1. calcite-type iron carbonate: B3LYP shear modulus (isotropic average) 39.3 GPa, polycrystalline elastic modulus E 106 GPa, effective isotropic Poisson ratio 0.342, elastic stiffness constant C11 199 GPa, elastic stiffness constant C12 113 GPa, elastic stiffness constant C13 69.4 GPa; vs observed: shear modulus = 51 GPa (siderite, isotropic polycrystalline average), Poisson's ratio = 0.32 (siderite, isotropic polycrystal average), C11 = 229 GPa (by Brillouin spectroscopy), C12 = 112 GPa (by Brillouin spectroscopy), C13 = 75 GPa (by Brillouin spectroscopy); FeCO3 (siderite, R-3c): Young's modulus = 125 GPa (film, 298 K, average, polycrystalline corrosion scale grown on carbon steel, Vickers micro-indentation)
2. (210) simple cubic barium bismuthate surface, outermost layer a half layer of BiO2, subsurface BaO: DFT (r2SCAN) mean tensile surface stress (τ_11 + τ_22)/2 0.8 N/m
3. Cd2CoBr6 (P-31m, trigonal): r2SCAN+U+rVV10 ⟨μ_spin(Co)⟩ including induced moments 3 μ_B
4. Cd2OSe (Cmc21): DFT (r2SCAN) real part of the dielectric constant at a wavelength of 633 nm 7.2, imaginary dielectric function ε_2(633 nm) 1.9